DFT results

AgCs3Te2 [R-3m] by r2SCAN+rVV10 -> E_form -1.0 eV atom⁻¹
langasite-type Ga2Sr3Ge4O14 by r²SCAN -> crystallographic density Dx 5.10 g/cc, formation energy with respect to competing phases 0 meV per atom, cohesive energy (E_coh) 5.23 eV atom⁻¹
FeKCs3Se3 [P31c] by r2SCAN+rVV10 -> E_form -1.1 eV atom⁻¹
zinc-blende InP, +2% uniaxial strain along [111] by HSE06 -> calculated minimum direct band gap 1.191 eV; vs expt.: unstrained InP (zinc blende, F-43m): band gap 1.34 eV (300 K)
Th8S7 [Fm-3m] by GGA-PBE -> crystallographic density Dx 9.37 g/cc, formation energy with respect to competing phases 53 meV per atom, cohesive energy (E_coh) 6.46 eV atom⁻¹, DOS(EF) 0.82 per eV per atom
VKCl3 [P63/mmc] by r2SCAN+U+rVV10 -> E_form -1.9 eV atom⁻¹; vs expt.: VKCl3 (phase not stated): formation enthalpy -235.1 kcal/mol
GaMgLi [P-62m] by GGA-PBEsol -> E_form -0.2 eV atom⁻¹
CaI2·H2O [Imm2] by r2SCAN+rVV10 -> pressure derivative of the average refractive index (dn/dP) 41.14 10⁻³ per GPa, maximum stress-optic coefficient 49.16 per TPa, maximum acousto-optical figure of merit n⁶p²/(ρv³) for longitudinal sound waves 104.9 10⁻¹⁵ s³/kg
ordered Sc0.5Ga0.5N [P3m1] by HSE06 -> calculated minimum direct band gap 3.539 eV
Ta2MnO6 [P42/mnm] by r²SCAN -> net magnetization 0.0 μB per atom
ordered Sr0.5Ca0.5CuO2 [I4/mmm] by r2SCAN, from the optical spectrum -> conduction-electron plasma energy 4.23 eV
Pd2MnF6 [P42/mnm] by a study of an altermagnet's splitting in HSE06 (with r2SCAN+U's k-mesh correction) -> average altermagnetic spin splitting (HSE06) 0.032 eV
VTaC2 [R3m], on the lattice of TaSiC2 by GGA-PBEsol -> calculated band gap 0.0 eV
Li2CaGeO4 [I-42m], +4.5% biaxial strain in the (001) plane, other dimensions held by r²SCAN -> calculated band gap 4.5 eV
MoVKO6 [P-1] by r²SCAN -> V/N 15 Å^3/atom
rock-salt CsF [Fm-3m] by HSE06@PBE -> calculated minimum direct band gap 7.689 eV
B1 SrO, +1.5% biaxial strain in the (001) plane by GGA-PBEsol (remark: without LO-TO splitting) -> top zone-centre optical mode 228 cm⁻¹; vs expt.: unstrained SrO (Fm-3m): highest zone-centre phonon 224 cm⁻¹
Cu3Li5S4 [P-42m] by r2SCANh -> calculated minimum direct energy gap 2.76 eV, crystallographic density Dx 3.49 g/cc, formation energy with respect to competing phases 30 meV per atom
Mo2O5 [C2/c] by r2SCAN+U -> maximum local magnetic moment 1.09 Bohr magnetons, net magnetization 0.00 T, absolute value of the spin polarization at EF 0.0 %, min(E_non-FM) − EFM -7 meV per magnetic atom
Cu2RuNi [I4/mmm], on the lattice of NiAgCu2 by GGA-PBE -> net magnetization 0.5 μB per atom
beta-CuPd, at 5 GPa by GGA-PBEsol -> mean magnitude of the group velocity on the Fermi surface 3.740 10⁵ m/s, orientationally averaged unscreened plasma frequency 6.098 eV, direction-averaged ρλ 8.302 10⁻¹⁶ Ω m²
PbGe3 [R3m] by PET-OMAD-S (machine-learned potential) -> lowest ω_opt(Γ) (< 0 if imaginary) 23.56 cm⁻¹
Rh2LaB2C [I4/mmm] by GGA-PBEsol -> crystallographic density Dx 8.254 g/cc, average nearest-neighbour interatomic distance 1.938 angstrom, a 3.850 angstrom, lattice constant c 10.27 angstrom, average distance from the Rh site to its 4 nearest neighbors 2.200 angstrom; vs expt.: a = 3.896, c = 10.247 Å (polycrystal, powder X-ray diffraction)
TlPb3S3F [P3m1] by r2SCAN+rVV10 -> crystallographic density Dx 7.80 g/cc, cohesive energy (E_coh) 3.67 eV atom⁻¹
HgLi4P2 [Pmn21] by r²SCAN -> E_form -0.6 eV atom⁻¹
BGaP2 [P-4m2] by LDA -> lowest ω_opt(Γ) (< 0 if imaginary) 165.4 cm⁻¹
Cd2Ni6B [Fm-3m] by GGA-PBE -> net magnetization 0.0 μB per atom
ordered In0.75Ga0.25N [P-4m2] by PET-OMAD-S (machine-learned potential) (remark: without LO-TO splitting) -> top zone-centre optical mode 600 cm⁻¹
CoPS [Pmn21] by r2SCAN+rVV10 -> E_form -0.6 eV atom⁻¹
ordered W0.5Mo0.5Si2 [Cmmm] by r²SCAN -> lowest ω_opt(Γ) (< 0 if imaginary) 185.8 cm⁻¹
Pd4Y3Si4 [Immm], compare: mixture by LDA against the same mixture -> energy above the competing phase assemblage in the local-density approximation 22 meV per atom
rock-salt HfN [Fm-3m] by r²SCAN (remark: without LO-TO splitting) -> top zone-centre optical mode 493 cm⁻¹